Simulation summary

MACE-MPA-0 (machine-learned potential) run on cubic NaBaBiWO6 (space group #216) finished: lowest optical phonon at the zone centre (negative if imaginary) = -128.7 cm⁻¹
HSE06 run on tetragonal LaLuCu2O2Se2 (space group #99) finished: lowest optical phonon at the zone centre (negative if imaginary) = 47.45 cm⁻¹
vdW-DF3-opt2 run on tetragonal TiS2 (space group #136) finished: lowest optical phonon at the zone centre (negative if imaginary) = 41.68 cm⁻¹
PBEsol run on tetragonal SrCa2LaRu (space group #123) finished: lowest optical phonon at the zone centre (negative if imaginary) = -81.73 cm⁻¹
PET-OMat-S (machine-learned potential) run on tetragonal CdAl2GeN4 (space group #121) finished: lowest optical phonon at the zone centre (negative if imaginary) = 144.3 cm⁻¹, mean lattice thermal conductivity at 300 K = 43.47 W/(m K), lattice thermal conductivity across the c axis at 300 K = 46.67 W/(m K), lattice thermal conductivity along the c axis at 300 K = 37.07 W/(m K), mean lattice thermal conductivity at 300 K with a single isotope of each element = 47.03 W/(m K)
PBEsol run on tetragonal Cs2SnCl5I (space group #107), constrained to the Cs2GeCl5I lattice finished: lowest optical phonon at the zone centre (negative if imaginary) = 32.36 cm⁻¹, mean electronic relative permittivity = 3.464, long-wavelength refractive index (mean over directions) = 1.861
HSE06 run on rhombohedral Cd2ScBiO6 (space group #146) finished: lowest optical phonon at the zone centre (negative if imaginary) = 91.28 cm⁻¹
PET-OMat-S (machine-learned potential) run on tetragonal Sr2Mn2OSe2F2 (space group #139), at 12 GPa finished: lowest optical phonon at the zone centre (negative if imaginary) = 89.02 cm⁻¹
r2SCAN run on Ba2In2O5 (space group Ima2), +2% biaxial strain in the (001) plane finished: lowest optical phonon at the zone centre (negative if imaginary) = 79.23 cm⁻¹
PBEsol run on InMgBi (space group F-43m), at 3 GPa finished: lowest optical phonon at the zone centre (negative if imaginary) = 108.8 cm⁻¹
r2SCAN run on trigonal SrInGeH (space group #156) finished: lowest optical phonon at the zone centre (negative if imaginary) = 98.93 cm⁻¹
HSE06 run on orthorhombic HfV2O4 (space group #74) finished: lowest optical phonon at the zone centre (negative if imaginary) = 51.59 cm⁻¹
r2SCAN run on cubic SrF2 (space group #225), shear strain of +4.5% between the [001] and [110] directions finished: lowest optical phonon at the zone centre (negative if imaginary) = 210.3 cm⁻¹, mean lattice thermal conductivity at 300 K = 9.602 W/(m K), mean lattice thermal conductivity at 300 K with a single isotope of each element = 9.619 W/(m K) [measured: unstrained SrF2 (cubic, Fm-3m): thermal conductivity 8.3 W/(m K) (single crystal, 300 K)]
HSE06 run on PtPdAgIn (space group Pmmm) finished: lowest optical phonon at the zone centre (negative if imaginary) = 94.34 cm⁻¹
MACE-MPA-0+D3(BJ) (machine-learned potential) run on rhombohedral Sb2Se2Te (space group #166), shear strain of +4.5% between the [11-20] and [0001] directions finished: lowest optical phonon at the zone centre (negative if imaginary) = 56.19 cm⁻¹
r2SCAN run on tetragonal ordered Mg0.5Zn0.5Te (space group #122), -1% isotropic strain within the (110) plane finished: lowest optical phonon at the zone centre (negative if imaginary) = 56.30 cm⁻¹
r2SCAN run on rhombohedral ordered Sc0.2In0.6Al0.2N (space group #160), uniaxial strain ε = +1% along [1-100] finished: lowest optical phonon at the zone centre (negative if imaginary) = 54.95 cm⁻¹
HSE06 run on RuNiCuGa (space group F-43m) finished: lowest optical phonon at the zone centre (negative if imaginary) = 196.6 cm⁻¹
PET-OMAD-S (machine-learned potential) run on orthorhombic Sr3Ga2SnSi (space group #44), shear strain of +0.75% between the [001] and [100] directions finished: lowest optical phonon at the zone centre (negative if imaginary) = 46.77 cm⁻¹
HSE12 run on hexagonal ordered Sc2In0.5Al0.5 (space group #187) finished: lowest optical phonon at the zone centre (negative if imaginary) = 83.98 cm⁻¹
r2SCAN run on monoclinic Ag2CdGeSe2Te2 (space group #5), uniaxial strain ε = +0.5% along [010] finished: lowest optical phonon at the zone centre (negative if imaginary) = 27.87 cm⁻¹
r2SCAN run on orthorhombic Mg2OS (space group #59), at 4 GPa finished: lowest optical phonon at the zone centre (negative if imaginary) = 129.0 cm⁻¹, mean lattice thermal conductivity at 300 K = 11.94 W/(m K), mean lattice thermal conductivity at 300 K with a single isotope of each element = 12.44 W/(m K)
SevenNet-l3i5 (machine-learned potential) run on tetragonal CaSc2Au3 (space group #123) finished: lowest optical phonon at the zone centre (negative if imaginary) = 39.19 cm⁻¹
r²SCAN+D3(BJ) run on rutile GeO2, uniaxial strain ε = -2% along [110] finished: lowest optical phonon at the zone centre (negative if imaginary) = 159.1 cm⁻¹, mean electronic relative permittivity = 3.958, long-wavelength refractive index (mean over directions) = 1.990 [measured: unstrained GeO2 (P42/mnm): electronic permittivity 4.1 (in the basal plane); unstrained GeO2 (tetragonal, rutile, P42/mnm): refractive index 2.05]